Task: estimate the r²SCAN+U result for rhombohedral MgCrF<sub>6</sub> (magnesium chromium fluoride) in R-3.
Answer: magnitude of e²qQ/h at the Cr site 38.2 MHz, Cr NQR frequency ν<sub>NQR</sub> (highest line) 19.1 MHz, principal EFG component V<sub>zz</sub> at the F site 11.2 ×10²¹ V/m² and asymmetry parameter η of the F EFG tensor 0.23

Q: What does PBEsol with spin–orbit coupling give for YPd2Sn in Fm-3m?
A: The superconducting T<sub>c</sub> for a Coulomb pseudopotential of 0.10 is 6.0 K and the superconducting T<sub>c</sub> for a Coulomb pseudopotential of 0.16 is 4.6 K.

Task: estimate the HSE06 result for V3B2 in P4/mbm (+1.6% biaxial strain in the (001) plane).
Answer: density of electronic states g(E) within roughly 0.2 eV on either side of the Fermi level 0.258 states/eV per atom

Task: estimate the r²SCAN+rVV10 shifted to the HSE06 gap result for monoclinic NpGeBr<sub>6</sub> in C2/m.
Answer: long-wavelength index of refraction 2.20, high-frequency dielectric constant 4.84, refractive index at 589 nm 2.53, zero-frequency electronic birefringence Δn(0) 0.228, optical birefringence at 589 nm 0.767 and lowest photon energy with direct absorption coefficient α<sub>dir</sub> ≥ 1 μm⁻¹ 2.08 eV

Task: estimate the r²SCANh result for monoclinic Mn<sub>5</sub>O<sub>8</sub> (manganese oxide) in C2/m.
Answer: site magnetic moment (max.) 4.08 Bohr magnetons, saturation magnetization 0.00 T and lowest energy among non-FM spin configurations, referenced to FM -23 meV per magnetic atom
Measurements on it find an ordered moment of 2.4 μB (for Mn, 9 K, neutron powder diffraction).

Q: What does r²SCAN+rVV10 with HSE06 band edges give for tetragonal Ga<sub>2</sub>Te<sub>5</sub>(101) covered by cubic Ir(110) (remark: this method failed a lab check: a barrier's change between two metals on one substrate)?
A: The Schottky barrier height for electrons is 1.04 eV and the Schottky barrier height for holes is 0.457 eV.

Q: What does r²SCAN+U+rVV10 give for monoclinic Rb<sub>2</sub>CrSnCl<sub>6</sub> (rubidium chromium tin chloride) in C2/m?
A: The electron effective mass m* is 6.90 m0.

Q: What does r2SCAN give for Cr2NiIr2 in C2/m?
A: The Bader partial charge averaged over Cr sites is 0.90 e, the Bader partial charge averaged over Ni sites is -0.06 e and the Bader partial charge averaged over Ir sites is -0.87 e.